Computed values

formula; space group; case; method; cell volume per atom [Å^3/atom]; observed
monoclinic Cd₂Sb₂O₇; C2/m, no. 12; -; HSE; 16; -
rhombohedral BiZnAsO; R-3m, no. 166; -; GGA-PBEsol; 18; -
orthorhombic Pt₅Cu₂Al₇; Cmmm, no. 65; (001) in-plane biaxial strain of -2.4%; r²SCAN; 14; -
tetragonal Sc₄FeCo; I422, no. 97; -; HISS; 19; -
orthorhombic ordered K₀.₅Na₀.₅C; Pnma, no. 62; -; GGA-PBEsol; 19; -
tetragonal TaWSi₄; P4/mmm, no. 123; -; r2SCANh; 14; -
rhombohedral K₆Be₄O(CO₃)₆; R-3, no. 148; -; r²SCAN; 14; volume = 14.10 Å³/atom (diffraction)
ramsdellite-type TiO₂; -; -; r²SCAN; 11; volume = 11.43 Å³/atom (diffraction)